Experimental results

compound, source, cell volume
"LiV2O5 (Cmcm, 32 atoms per cell, diffraction)", experimental, "401.1 Å³, or 12.53 Å³ per atom"
"NaCl (Fm-3m, Z = 4, 299 K, X-ray diffraction)", experimental, "179.5 Å³, or 22.43 Å³ per atom"
"Cs4Re6S13 (C2/c, 92 atoms per cell, diffraction)", experimental, "2326 Å³, or 25.29 Å³ per atom"
"Cu2HgI4 (I-42m, Z = 2, powder)", experimental, "447.7 Å³, or 31.98 Å³ per atom"
"C6H6O3N2 (P-1, Z = 2, 150 K, diffraction)", experimental, "335.5 Å³, or 9.87 Å³ per atom"
"CaZrSi2O7 (C2, Z = 2, diffraction)", experimental, "272.3 Å³, or 12.38 Å³ per atom"
"PrZn3P3 (P63/mmc, 14 atoms per cell, single crystal, single-crystal X-ray diffraction)", experimental, "282.4 Å³, or 20.17 Å³ per atom"
"RhAs3 (skutterudite, Im-3, 32 atoms per cell)", experimental, "602.2 Å³, or 18.82 Å³ per atom"
"TiO2 (Pbca, Z = 8, diffraction)", experimental, "257.4 Å³, or 10.72 Å³ per atom"
"CuC6O2N4H4 (P21/c, 68 atoms per cell, 293 K, diffraction)", experimental, "740.1 Å³, or 10.88 Å³ per atom"
"NaFeF3 (Pnma, Z = 4, 2 K, neutron powder diffraction)", experimental, "241.8 Å³, or 12.09 Å³ per atom"
"Ru2B3 (hexagonal, P63/mmc, 10 atoms per cell)", experimental, "93.62 Å³, or 9.36 Å³ per atom"
"CdH4C3SBrN3 (Pbcn, 104 atoms per cell, 296 K, diffraction)", experimental, "1510 Å³, or 14.52 Å³ per atom"
"Al6(BO3)5F3 (jeremejevite, P63/m, 58 atoms per cell)", experimental, "523.4 Å³, or 9.02 Å³ per atom"
"NaCrSe2 (F5_1, R-3m, hexagonal axes, 12 atoms per cell)", experimental, "246.1 Å³, or 20.50 Å³ per atom"
"Tm (hcp (A3), P63/mmc, 2 atoms per cell)", experimental, "60.11 Å³, or 30.05 Å³ per atom"